DFT results

When MgSc2SiO6 (R-3, No. 148) is calculated with HSE, the stiffness matrix element C33 is 275.4 GPa, the stiffness matrix element C44 is 85.54 GPa, the Poisson's ratio (Voigt–Reuss–Hill average) is 0.238, the polycrystalline P-wave velocity is 8.532 km/s, the shear sound speed (polycrystalline) is 5.000 km/s and the elastic Debye temperature θD is 769.6 K.
We ran r²SCAN on BiAlTaO6 (P312, No. 149) and found that its Bi 6s PDOS per atom integrated over occupied states is 1.5, its Bi 6s-band center vs. EF (occupied states) is -8.72 eV, its Bi 6p PDOS per atom integrated over occupied states is 1.1, its Bi 6p-band center vs. EF (occupied states) is -4.80 eV, its Al 3p PDOS per atom integrated over occupied states is 0.6 and its Al 3p-band center vs. EF (occupied states) is -4.53 eV.
When Mn3Al2Si3O12 garnet is calculated with rev-vdW-DF2, the shear modulus of a randomly oriented polycrystal is 84.0 GPa, the Young's modulus of a randomly oriented polycrystal is 216 GPa, the polycrystalline Poisson's ratio ν is 0.283, the stiffness matrix element C11 is 284 GPa, the stiffness matrix element C12 is 106 GPa and the stiffness matrix element C13 is 106 GPa. In experiments on Mn3Al2Si3O12 (Ia-3d), the shear modulus is 93.35 GPa (garnet, 298 K, Hill average from single-crystal constants, resonance), the Poisson's ratio is 0.274 (garnet, 298 K, Hill average from single-crystal constants, resonance), the C11 is 310 GPa (295 K, Brillouin scattering) and the C12 is 113.5 GPa (spessartite, garnet, single crystal, 298 K, 95 mol% spessartite).
We ran r²SCAN on La2MgIn5 (I4/mmm, No. 139) and found that its intensity reflection coefficient at 450 nm is 66 %, its intensity reflection coefficient at 550 nm is 72 %, its intensity reflection coefficient at 633 nm is 73 % and its intensity reflection coefficient at 650 nm is 73 %.
We ran r2SCAN+rVV10 with HSE06 band edges on interstitial S in BaPdS2 (Cmcm) and found that its (2+/0) charge transition level above the VBM is 0.04 eV and its (2+/0) charge transition level below the CBM is 1.16 eV.
We ran r²SCAN on Y2Sn5 (Pmmn, No. 59) and found that its formation energy per atom is -0.55 eV/atom.
We ran r²SCAN on Sc6SiTe3S2 (C2/m) and found that its minimum Sc–Si interatomic distance is 2.62 Å, its minimum Sc–S interatomic distance is 2.65 Å and its minimum Sc–Te interatomic distance is 2.97 Å.
We ran SCAN on Pt8B3C (P4/mmm, No. 123) (remark: doubtful: it includes the strain energy of another functional's geometry) and found that its formation energy per atom is 0.08 eV/atom.
We ran r²SCAN on TlFeS2 (C2/m, No. 12) and found that its vibrational free energy at 50 K is 29 meV/atom, its vibrational free energy at 100 K is 22 meV/atom, its vibrational free energy at 200 K is -5 meV/atom, its vibrational free energy at 298 K is -43 meV/atom, its vibrational free energy at 600 K is -200 meV/atom and its vibrational free energy at 1000 K is -466 meV/atom.
We ran HSE06 with spin–orbit coupling on electrons in the conduction band of SrBe3O4 (P-62c, No. 190) and found that its peak thermoelectric power factor per relaxation time at room temperature is 2.9 ×10¹⁰ W/(m K² s), its peak thermoelectric power factor per relaxation time at 600 K is 7.9 ×10¹⁰ W/(m K² s) and its peak thermoelectric power factor per relaxation time at 900 K is 14 ×10¹⁰ W/(m K² s).
We ran r2SCAN shifted to the HSE06 gap on KSrBiHfO6 (F-43m, No. 216) and found that its zero-frequency electronic refractive index is 2.01, its high-frequency relative permittivity is 4.03, its n(589 nm) is 2.06, its Vd is 24, its E_onset (direct absorption, α = 1/μm) is 4.14 eV and its computed offset of the absorption onset above the band gap is 0.91 eV.
When Mg3Rh4Pb (R-3m, No. 166) is calculated with r²SCAN, the shear modulus of elasticity is 72 GPa and the tensile modulus is 185 GPa.
We ran r2SCAN+rVV10 on Hg3TeSe2 (Cc, No. 9) and found that its mercury 5d density of states at the Fermi energy per eV per mercury atom is 0.001, its tellurium 5s density of states at the Fermi energy per eV per tellurium atom is 0.00, its tellurium 5p density of states at the Fermi energy per eV per tellurium atom is 0.013 and its selenium 4p density of states at the Fermi energy per eV per selenium atom is 0.010.
We ran r²SCAN on CaO3 (Aea2, No. 41) and found that its density of states effective mass for electrons is 1.6 m₀, its Nc at room temperature is 5.1e+19 per cm³, its gap to the next-higher conduction band is 0.13 eV, its mh* is 2.1 m₀, its mdh* is 2.1 m₀ and its valence band effective density of states Nv at room temperature is 7.4e+19 per cm³.
When MoO3 (P-421m, No. 113) is calculated with PET-OMAD-S (machine-learned potential), the atomic volume is 14.0 Å^3/atom. Experimentally, MoO3 (Pnma) has a volume of 12.69 Å³/atom (diffraction).
We ran r²SCAN on Fe3Co2 (R-3m, No. 166) and found that its incompressibility is 194 GPa.
When ScTi3Co2 (Pmc21, No. 26) is calculated with r²SCAN, the antiferromagnetic ordering temperature is 141 K and the T_ord (mean field) is 224 K.
We ran r2SCAN+rVV10 on Y3NTe3 (P21/c) and found that its C44 is 27.8 GPa, its C55 is 27.1 GPa, its C66 is 22.2 GPa, its C15 is -4.5 GPa, its C25 is -3.9 GPa and its C35 is -6.9 GPa.
We ran EAM (force field) on PdAuCu (I4mm) (remark: doubtful: it relaxed to a cell whose proportions differ from the given one's by over 8%; without LO-TO splitting) and found that its maximum zone-center phonon frequency (no LO-TO splitting) is 192 cm-1.
When Cs2ThBr6 (Fm-3m, No. 225) is calculated with r2SCAN+rVV10, the average Bader charge of Cs is 0.87 e, the average Bader charge of Th is 2.43 e and the average Bader charge of Br is -0.69 e.
We ran B3LYP on tetragonal Na3SbS4 (P-421c) and found that its frequency of the highest optical mode at Γ with LO–TO splitting is 392 cm-1.
We ran r²SCAN on Ti2Cu (I4/mmm, No. 139) and found that its average phonon frequency of the Ti atoms is 224 cm-1 and its average phonon frequency of the Cu atoms is 122 cm-1.
We ran r²SCAN on La2Cu2Al3 (C2/m, No. 12) and found that its C11 is 121 GPa, its C12 is 55.0 GPa, its C13 is 49.0 GPa, its C22 is 140 GPa, its C23 is 49.0 GPa and its C33 is 127 GPa.
We ran r²SCAN on Sm3DyO6 (R-3, No. 148) (remark: 4f levels left out) and found that its E_hull is 6 meV/atom and its ρ is 7.37 g/cm³.